dimagnesium silicate (Mg2SiO4) [P-3m1] by r2SCAN, quasi-harmonic to first order, at constant pressure, with the electrons' part, if any -> C_P (r²SCAN, T = 300 K) 119.0 J/(mol K) [observed: Mg2SiO4 (forsterite, Pnma): heat capacity 118 J/(mol K)]
pyrochlore lutetium stannate (Lu2Sn2O7) by r2SCAN, quasi-harmonic to first order, at constant pressure, with the electrons' part, if any -> C_P (r²SCAN, T = 300 K) 218 J/(mol K) [observed: heat capacity 212.4 J/(mol K) (powder, 298.15 K, adiabatic calorimetry)]
corundum-type lutetium sesquisulfide (Lu2S3) by r2SCAN, quasi-harmonic to first order, at constant pressure, with the electrons' part, if any -> C_P (r²SCAN, T = 300 K) 116.5 J/(mol K)
CrNi [P4/mmm] by r2SCAN, quasi-harmonic to first order, at constant pressure, with the electrons' part, if any -> C_P (r²SCAN, T = 300 K) 47.8 J/(mol K)
Pt2HfO6 [Pmn21] by r2SCAN, quasi-harmonic to first order, at constant pressure, with the electrons' part, if any -> C_P (r²SCAN, T = 300 K) 163.8 J/(mol K)
hexagonal tungsten bronze-type aluminium trifluoride (AlF3) by r2SCAN, quasi-harmonic to first order, at constant pressure, with the electrons' part, if any -> C_P (r²SCAN, T = 300 K) 74.8 J/(mol K) [observed: AlF3 (R-3c): heat capacity 75.1 J/(mol K) (298 K)]
Cu3Ga [P6_3/mmc] by r2SCAN, quasi-harmonic to first order, at constant pressure, with the electrons' part, if any -> C_P (r²SCAN, T = 300 K) 99.2 J/(mol K)
CaNiO3 [Cmcm] by r2SCAN, quasi-harmonic to first order, at constant pressure, with the electrons' part, if any -> C_P (r²SCAN, T = 300 K) 93.5 J/(mol K)